In the gas phase, Cf has an ionization potential of 6.28 eV as a free atom.

The ionization potential of the Es atom is 6.37 eV.